Simulation summary

| formula | space group | experiment | method | result |
|---|---|---|---|---|
| cubic BeO | F-43m | BeO (P63mc): formation enthalpy -609.4 kJ/mol (298 K, Kubaschewski thermochemical tables) | r2SCAN+rVV10 | ΔH<sub>f</sub> -3.0 eV/atom |
| monoclinic PbV<sub>6</sub>O<sub>11</sub> | Cc | - | DFT-HSE06 | computed smallest direct band-gap energy E<sub>g</sub>,dir 1.70 eV; computed electronic band gap E<sub>g</sub> with SOC included 1.64 eV |